Simulation summary

## tetragonal HfRh8 (I4/mmm)
DFT (r2SCAN) results
g(EF): 1.11 per eV per atom

## tetragonal Nb3Rh2Pd (P4/mmm)
DFT (r2SCAN) results
compression modulus: 224 GPa

## monoclinic In3Te4 (C2/m)
r²SCAN+rVV10 results
occupation n_5s per In atom: 1.2
centre of gravity of the occupied In 5s states with respect to the Fermi energy: -5.53 eV
occupation n_5p per In atom: 1.7
occupation n_5s per Te atom: 1.7
centre of gravity of the occupied Te 5s states with respect to the Fermi energy: -11.21 eV
occupation n_5p per Te atom: 4.3

## CsSbO2 (C2/c), (11-1) surface, ending in O over Sb
DFT (r2SCAN) results
direction-averaged surface stress (tensile positive): -0.4 N/m

## CdZn3O4 (Pmn21), holes
HSE06 + SOC results
peak thermoelectric power factor per relaxation time at 300 K for a thermopower magnitude of 100 μV/K or more: 12 ×10¹⁰ W/(m K² s)

## CaLaNi6Pt2B2 (P6/mmm)
DFT (r2SCAN) results
compression modulus: 166 GPa

## rhombohedral Ca2Pt3O8 (R-3m), nitrogen substituting for oxygen, 6c site (0, 0, 0.1), in equilibrium with the host's decomposition products
r²SCAN with HSE06 band edges results
remark: further charges may be stable
defect formation energy at the valence band maximum (q = -1): 4.11 eV

## LaPt (P63/mmc)
DFT (r2SCAN) results
elastic constant C13: 64.44 GPa
elastic constant C33: 117.9 GPa
elastic constant C44: 25.85 GPa
Poisson's ratio from the Hill-averaged bulk and shear moduli: 0.378
polycrystalline P-wave velocity: 3.360 km/s
isotropic aggregate VS: 1.487 km/s

## orthorhombic BaCaMgAs2 (Cmc21)
hybrid DFT (HSE06) results
computed direct band gap: 1.47 eV

## orthorhombic Ca5In2P6 (Pbam), calculated at 300 K
DFT (r2SCAN) results
upper cut-off frequency enclosing 50% of the integrated spectral thermal conductivity κ(ω) for 100 nm grains: 65 1/cm
upper cut-off frequency enclosing 90% of the integrated spectral thermal conductivity κ(ω) for 100 nm grains: 167 1/cm

## orthorhombic Hf6RuZn5 (Cmmm)
DFT (r2SCAN) results
mean Hf Bader volume: 15.7 Å^3
mean Ru Bader volume: 24.0 Å^3
mean Zn Bader volume: 18.4 Å^3

## CdSnO3 (R-3c), +2% biaxial strain in the (0001) plane
hybrid DFT (HSE06) results
computed energy gap: 2.20 eV
measured: unstrained CdSnO3 (Pnma): band gap 3.0 eV (powder)

## Cs8TeSe3 (I4/mmm)
hybrid DFT (HSE06) results
computed energy gap: 2.59 eV

## α-LiAlO2 (R-3m), calculated at 300 K
DFT (r2SCAN) results
100 × F_cubic/F_harmonic at classical thermal displacements: 13
4ph percentage of the scattering rate of heat-carrying modes: 15
coherences' conductivity κC as a percentage of total lattice thermal conductivity: 2

## hexagonal Zr3CuAu2Al3 (P-62m)
DFT (r2SCAN) results
compression modulus: 140 GPa

## triclinic Tl2SiSe3 (P-1)
r²SCAN+rVV10 shifted to the HSE06 gap results
long-wavelength refractive index: 2.77
electronic contribution to the dielectric constant: 7.70
n(589 nm): 3.14
long-wavelength Δn: 0.230
refractive-index anisotropy at 589 nm: 0.361
direct-transition absorption onset at α = 1 × 10⁴ cm⁻¹: 2.40 eV